{"compound": "ZrW6Mo5", "space_group": "Immm", "method": "DFT (r2SCAN)", "real dielectric function ε1(633 nm)": -1.2, "optical dielectric constant (imaginary part, 633 nm)": 26}
{"compound": "Ba3TaSb3O", "space_group": "Pnma", "method": "perturbation theory (r2SCAN)", "optical dielectric constant (AMSET input)": 8.0}
{"compound": "CaMg2Hg3O6", "space_group": "C2/m", "method": "MACE-MPA-0 (machine-learned potential)", "cell volume per atom [A^3/atom]": 15}
{"compound": "Na5FeCl8", "space_group": "Cmmm", "method": "r2SCAN+U+rVV10 shifted to the HSE06 gap", "real part of the refractive index for E ∥ a at 589 nm": 1.74, "refractive index for 589 nm light polarised parallel to the b-axis": 1.72, "refractive index n in the crystallographic c direction at λ = 589 nm": 1.75}
{"compound": "YMgPt2Ga2", "space_group": "P-3m1", "method": "DFT (r2SCAN)", "electronic DOS at the Fermi energy [per eV per atom]": 0.43}
{"compound": "monoclinic WO2", "space_group": "P21/c", "method": "r2SCAN+U", "shear modulus [GPa]": 105, "elastic modulus [GPa]": 275, "Poisson's ratio": 0.31, "ρ [g/cm^3]": 10.5, "bulk modulus B [GPa]": 231, "universal elastic anisotropy index": 2.4, "experimental value": "density = 10.8 g/cm³ (monoclinic, 298 K)"}
{"compound": "RuFeCu4", "space_group": "Pmmm", "method": "DFT (r2SCAN)", "total magnetic moment per atom [μB per atom]": 0.6}
{"compound": "FeRhCu", "space_group": "P4/nmm", "method": "DFT (r2SCAN)", "400–700 nm absorption cross section per volume of a sphere in water in the small-particle limit [μm²/μm³]": 13, "700–1350 nm absorption cross section per volume of a sphere in water in the small-particle limit [μm²/μm³]": 3.6}
{"compound": "CaPdF6", "space_group": "R-3", "method": "PBE0", "E_form [eV atom⁻¹]": -2.4}
{"compound": "LuWO4", "space_group": "P2/c", "system": "at 20 GPa", "method": "hybrid DFT (HSE06)", "cell volume per atom [A^3/atom]": 11}
{"compound": "Cs2KAmBr6", "space_group": "Fm-3m", "method": "r2SCAN+rVV10", "theoretical band gap Eg [eV]": 0.5}
{"compound": "defect chalcopyrite HgGa2Se4", "method": "r2SCAN+rVV10", "shear modulus [GPa]": 21, "elastic modulus [GPa]": 55}
{"compound": "CsMn2SnBr8", "space_group": "P-3", "method": "r2SCAN+U+rVV10", "magnitude of e²qQ/h at the Mn site [MHz]": 21.7, "highest Mn NQR frequency [MHz]": 6.50, "tin electric field gradient (Vzz) [×10²¹ V/m²]": -0.58, "ηQ(Sn)": 0.00}
{"compound": "MgRhGa", "space_group": "I4mm", "method": "DFT (r2SCAN)", "400–700 nm absorption cross section per volume of a sphere in water in the small-particle limit [μm²/μm³]": 15, "700–1350 nm absorption cross section per volume of a sphere in water in the small-particle limit [μm²/μm³]": 7.5}
{"compound": "Cr8Co", "space_group": "I4/mmm", "method": "MEAM (force field)", "softest optical mode frequency at q = 0 (negative if unstable) [cm^-1]": 86.95}
{"compound": "Rb2Cd3SnP4", "space_group": "Cm", "method": "r2SCAN+rVV10", "average partial charge on rubidium by Bader partitioning [e]": 0.77, "average partial charge on cadmium by Bader partitioning [e]": 0.56, "average partial charge on tin by Bader partitioning [e]": 0.95, "average partial charge on phosphorus by Bader partitioning [e]": -1.04}
{"compound": "ZrTe", "space_group": "P-6m2", "system": "+1.5% uniaxial strain along [11-20]", "method": "CHGNet 0.3.0 (machine-learned potential)", "remark": "doubtful: it relaxed to a cell whose proportions differ from the given one's by over 8%", "softest optical mode frequency at q = 0 (negative if unstable) [cm^-1]": 110.7}
{"compound": "KMg2SbTe", "space_group": "Pnma", "method": "HSE06+D3", "E_form [eV atom⁻¹]": -0.8}
{"compound": "K3Hg2CdF9", "space_group": "P-3m1", "method": "r2SCAN shifted to the HSE06 gap", "RI (long-wavelength limit)": 1.54, "electronic contribution to the dielectric constant": 2.37, "optical constant n at 589 nm": 1.56, "long-wavelength Δn": 0.004, "optical birefringence at 589 nm": 0.005, "Abbe number": 37}
{"compound": "Zr4FePt", "space_group": "P4/mcc", "method": "DFT (r2SCAN)", "average spin moment per Fe atom including induced moments [μ_B]": 1.59}
{"compound": "Zn2Si2As3P", "space_group": "C2", "method": "DFT (r2SCAN)", "theoretical minimum direct band gap [eV]": 1.42}
{"compound": "Na2Ga2GeS6", "space_group": "Fdd2", "method": "DFT-LDA", "lattice parameter a [Å]": 12.454, "length of lattice vector b [Å]": 22.133, "lattice parameter c [Å]": 7.079, "experimental value": "a = 12.405, b = 22.73, c = 7.274 Å (single crystal, 293 K, single-crystal X-ray diffraction, on the paper's own axes)"}
{"compound": "K2CdPb", "space_group": "Cmcm", "method": "HSE06 + spin-orbit coupling", "Seebeck coefficient S of the undoped material at room temperature [μV K⁻¹]": -17, "Seebeck coefficient S of the undoped material at 600 K [μV K⁻¹]": -83, "Seebeck coefficient S of the undoped material at 900 K [μV K⁻¹]": -103}
{"compound": "Y3InN", "space_group": "P63/mmc", "method": "DFT (r2SCAN)", "lightness (L*)": 72, "a* value": 2, "b* (CIELAB color)": 4, "chroma (C*ab)": 4}